r²SCAN run on NpK2Rb3O6 [C2/m, No. 12] finished: mean atomic volume = 19.2 Å^3/atom
r²SCAN run on Rh3LaB2 [P6/mmm, No. 191] finished: mean atomic volume = 13.6 Å^3/atom; vs measured: volume = 13.63 Å³/atom (diffraction)